Simulation summary

crystal; space group; case; method; remark; result; measured
rhombohedral KNbO3; R3m; at 4 GPa; GW (G₀W₀@PBE); -; calculated Eg 3.22 eV; -
Zr3Os3BeSi2; P-62m; -; r²SCAN; -; magnetization M 0.00 μB per atom; -
Ga₂AlN₃; P3m1, #156; (0001) in-plane biaxial strain of +1.5%; GGA-PBEsol; -; "unit-cell edge length a 3.199 Å; c-axis lattice parameter 7.671 Å; density 5.090 g cm⁻³; mean nearest-neighbour (NN) spacing 1.929 Å; minimum first-shell coordination distance d_min of Ga 1.948 Å; d_max from Ga to its first coordination shell 1.962 Å"; -
Ra₃Pr₄O₉; R3, #146; -; r²SCAN; -; ΔEf -3.19 eV atom⁻¹; -
Rb₂GeCl₆; P6₃mc, #186; -; r²SCAN; -; "density 3.06 g cm⁻³; cohesive energy per atom 3.07 eV atom⁻¹"; -
Ac₂MnReO₆; Fm3̄m, #225; -; r2SCAN+U; -; "density 9.74 g cm⁻³; energy above the convex hull of competing phases 125 meV atom⁻¹"; -
BeClF; Cmc21; -; r2SCANh; -; "calculated min. direct gap 8.52 eV; density 2.04 g cm⁻³; energy above the convex hull of competing phases -1 meV atom⁻¹"; -
RuRhAl2; P4/mmm; -; r²SCAN; -; "softest optical mode frequency at q = 0 (negative if unstable) 159.0 cm⁻¹; phonon-limited basal-plane resistivity at 300 K 3.270 μΩ·cm; 300 K lattice-scattering resistivity along c 3.992 μΩ·cm; electron-phonon coupling constant λ 0.121; electron MFP at 300 K 34.10 nm"; -
WSeTe; P6₃mc, #186; 2D form, 1 ML; PET-OMAD-S+D3(BJ) (machine-learned potential); -; energy of cleavage 1.02 J/m2; -
CsVN₂; Cmce, #64; -; r2SCAN+rVV10; -; "density 4.42 g cm⁻³; energy above the convex hull of competing phases 40 meV atom⁻¹; cohesive energy per atom 4.81 eV atom⁻¹"; -
Ta3W3Al2; R32; -; GGA-PBE; -; volume per atom 16.5 A^3/atom; -
U4Ru7Si6; Im-3m; -; GGA-PBE; -; "density 11.09 g cm⁻³; energy above the convex hull of competing phases -19 meV atom⁻¹; cohesive energy per atom 6.51 eV atom⁻¹; DOS at EF 1.11 per eV per atom"; -
β-brass (CuZn); -; (111) in-plane biaxial strain of +2%; r²SCAN; -; "density of electronic states g(E) within roughly 0.2 eV on either side of the Fermi level 0.239 states/eV per atom; mean Fermi speed 13.75 10⁵ m/s; orientationally averaged unscreened plasma frequency 9.818 eV; Drude plasma frequency for light polarized in the basal plane 9.793 eV; c-axis Drude plasma frequency 9.866 eV; direction-averaged ρλ 7.186 10⁻¹⁶ Ω m²"; -
NaTcAs; P4/nmm; -; r2SCAN+rVV10; -; volume per atom 18.9 A^3/atom; -
BaSrHfSnO₆; F4̄3m, #216; -; HSE; -; volume per atom 13.9 A^3/atom; -
Hf₃CoCu₂Al₃; P6̄2m, #189; -; r²SCAN; -; DOS at EF 0.578 per eV per atom; -
Sr₃Al₂Si₄; P3̄m1, #164; -; PBEsol with the coupling to phonons; -; electronic heat capacity coefficient γel 13.66 mJ/(mol K²); -
PaIr₃B₂; P6/mmm, #191; -; r²SCAN; the magnetic order is undecided; magnetization M 0.15 μB per atom; -
CsCl-type CsBr; Pm-3m; at 2 GPa; GGA-PBEsol; -; "unit-cell edge length a 4.111 Å; density 5.086 g cm⁻³; mean nearest-neighbour (NN) spacing 3.560 Å; minimum first-shell coordination distance d_min of Br 3.560 Å; d_max from Br to its first coordination shell 3.560 Å; volumetric change -9.284 %"; "CsBr (CsCl type, Pm-3m) at ambient pressure: a = 4.296 Å; CsBr (Pm-3m) at ambient pressure: density 4.43 g/cm³ (initial density of shock specimen)"
RhAl₃; Pm3̄m, #221; -; WC; doubtful; mean Fermi speed 5.976 10⁵ m/s; -
PbF₂; P6̄2m, #189; -; r2SCAN, of the electrons alone, at long wavelengths; -; "n 1.900; optical anisotropy Δn 0.011"; PbF2 (cubic, Fm-3m): refractive index 1.7649 (single crystal, at 600 nm)
(100)-oriented MnP-type NiSi surface; -; d_slab = 7.8 Å; r²SCAN; -; surface energy per unit area 2.34 J/m2; -
Ta2Rh5Sn; P4/mmm; -; GGA-PBE; -; magnetization M 0.00 μB per atom; -
Bi₂CdTiO₆; R3, #146; -; HSE06 with spin-orbit coupling; -; "CBM spin splitting (HSE06) 383 meV; bandgap calculated using HSE06 with SOC 3.53 eV; VBM spin splitting (HSE06) 25 meV; offset of the smallest direct gap above the band gap from the HSE06 hybrid functional with spin-orbit interaction 0.08 eV; ΔE_valley (VBM, HSE06) 25 meV"; -
UZrIr₆; P4/mmm, #123; -; r²SCAN; -; volume per atom 15.9 A^3/atom; -
cubic Li₃Sb; -; +1.6% strain along [110], no Poisson relaxation; HSE06@PBE; -; calculated minimum direct band gap 3.014 eV; Li3Sb (Fm-3m): smallest direct gap 3.1 eV (film, optical)
CaPd₆Sn; P4/mmm, #123; carbon interstitial defect (Cᵢ); r²SCAN; -; "single-atom carbon binding energy in the host 0.20 eV; relaxation volume Ω_rel of an interstitial carbon atom 4.9 Å3; ΔM_tot of the cell on adding one C atom 0.00 Bohr magnetons"; -
Cs₂NaTlF₆; Fm3̄m, #225; -; HSE; -; calculated min. direct gap 5.66 eV; -
LuAuBe; P6₃/mmc, #194; -; r²SCAN; -; "density 11.81 g cm⁻³; energy above the convex hull of competing phases 108 meV atom⁻¹; cohesive energy per atom 4.41 eV atom⁻¹; DOS at EF 0.64 per eV per atom"; -
BaAgO₂; P4/mmm, #123; -; r²SCAN; -; ΔEf -1.62 eV atom⁻¹; -
ScInN₂; P4/mmm, #123; (001) in-plane biaxial strain of -3%; GW (G₀W₀@PBE); -; calculated Eg 1.33 eV; -
Li₁₁O₄(PO₄); P2, #3; -; r²SCAN; -; ΔEf -2.08 eV atom⁻¹; -